DFT results

According to DFT (r2SCAN), Ba$_2$GeO$_{12}$Sr$_2$Ti$_3$ (space group R$\bar{3}$m) has a formation energy of -3.15 eV per atom.

At the hybrid DFT (HSE06) level, Ba$_2$CdH$_6$ (space group Fm$\bar{3}$m) shows a calculated least direct gap of 2.53 eV, a density of 4.79 g/cm³ and an energy above competing phases of 59 meV/atom.

At the r2SCAN+U level, CuNiF5 (space group Cc) shows a largest atomic moment of 1.66 μB, a magnetisation of 0.00 T and a lead of parallel spins over the best other order of -55 meV per magnetic atom.

According to DFT (PBEsol), Ti2InC (space group P63/mmc) (+2% biaxial strain in the (0001) plane) has a lattice constant a of 3.170 Å, a lattice constant c of 13.91 Å, a density of 6.108 g/cm³, a mean distance to the nearest neighbour of 2.349 Å, a shortest distance from Ti to its first shell of neighbours of 2.129 Å and a longest distance from Ti to its first shell of neighbours of 2.129 Å. As measured, unstrained Ti2InC (MAX phase, P63/mmc) has a = 3.13, c = 14.06 Å. As measured, unstrained Ti2InC (P63/mmc) has a density of 6.2 g/cm³ (theoretical density from lattice parameters).

At the DFT (LDA) level, Ga$_3$NiRu$_2$ (space group P$\bar{3}$m1) (remark: doubtful: it includes the strain energy of another functional's geometry) shows an energy of mixing from RuGa and NiGa in the Pm-3m structure of -36.45 meV/atom.

At the PET-OMAD-S (machine-learned potential) level, SeZn (space group P6$_3$/mmc) shows a volume of 18.5 Å³ per atom. When SeZn (F-43m) is measured, the volume is 22.55 Å³/atom (diffraction).

According to r2SCAN+rVV10, Cl$_6$Na$_2$Te (space group R$\bar{3}$) has a magnetic moment of 0.00 μB per atom.

At the DFT (r2SCAN) level, Co$_2$Ga$_7$Pr (space group I4/mmm) (remark: 4f moments left out) shows a magnetic moment of 0.00 μB per atom.

At the hybrid DFT (HSE06) level, ScVAs2Te2 (space group Imm2) shows a calculated band gap of 0.00 eV.

At the r2SCAN+rVV10 level, N$_2$NbSc (space group P6$_3$/mmc) shows a formation energy of -1.96 eV per atom.

At the SevenNet-0 (machine-learned potential) level, the CdPbTe$_2$ (11$\bar{2}$0) surface (space group R$\bar{3}$m) (t$_{film}$ = 8.7 Å) shows a surface energy of 0.11 J/m².

At the PBEsol, Reuss's bound at 300 K level, cubic AlF$_6$K$_2$Li (space group Fm$\bar{3}$m) shows a Reuss bulk modulus at 300 K by PBEsol of 44 GPa.

According to r2SCAN+U, AgO$_5$SiV (space group Imm2) has a volume of 13.3 Å³ per atom.

According to r2SCAN+rVV10, CuP4S3Br (space group P-1) has a density of 2.87 g/cm³, an energy above competing phases of -1 meV/atom and a cohesive energy of 3.48 eV/atom.

According to r2SCAN+rVV10, Cs$_2$P$_5$Rh$_3$Ru$_3$ (space group Imm2) has a magnetic moment of 0.00 μB per atom.

According to DFT (PBEsol), ClO$_3$Rb (space group R3m) has a lowest optical phonon at the zone centre (negative if imaginary) of 74.28 cm⁻¹.

According to DFT (r2SCAN), LiCr5S8 (space group C2/m) has a density of 3.61 g/cm³, an energy above competing phases of 83 meV/atom, a cohesive energy of 4.08 eV/atom and a states at Fermi level of 0.31 per eV per atom.

At the r2SCANh level, cubic Ag$_2$O shows a calculated band gap of 0.97 eV. Experiment gives it an optical gap of 1.34 eV (roughly, from a Tauc plot that assumes an indirect gap, at an unstated temperature, by diffuse reflectance, on a powder).

According to PBEsol+DMFT at 1200 K, Al$_2$CoO$_4$ spinel (double counting: following, kelvin: 1200) has a magnetic ions' share of the states at the poorer edge of the gap by DMFT, taken as 0 if there is no gap or a wide band sets it of 75 %.

According to Boltzmann equation in r2SCAN, AcCoN$_3$ (space group C2/m) has a mean lattice thermal conductivity at 300 K by the Boltzmann equation in r2SCAN of 2.61 W/(m K) and a lattice thermal conductivity in r2SCAN at 300 K in grains of 50 nm of 1.6 W/(m K).

At the r2SCAN with independent particles and HSE06's gap, where absorption reaches 1 per μm level, BaCuS$_3$Sc (space group Cmcm) (remark: by direct transitions alone, 0.69 eV above the indirect gap) shows a photon energy at which absorption reaches 1 per μm of 2.46 eV.

According to r2SCAN+rVV10, RbGaAl2Te5 (space group Cm) has a lowest optical vibration of 36 cm⁻¹, a highest vibration at Γ, with the longitudinal shift of 380 cm⁻¹ and a frequency of Rb in step with its own copies of 51 cm⁻¹.

At the r2SCAN+rVV10, from the optical spectrum level, IPbSr (space group P4/nmm) shows a plasma energy of the free electrons of 4.96 eV.

According to DFT (r2SCAN), Zr4NiIr (space group I422) has a density of 8.86 g/cm³, an energy above competing phases of 17 meV/atom, a cohesive energy of 6.27 eV/atom and a states at Fermi level of 1.20 per eV per atom.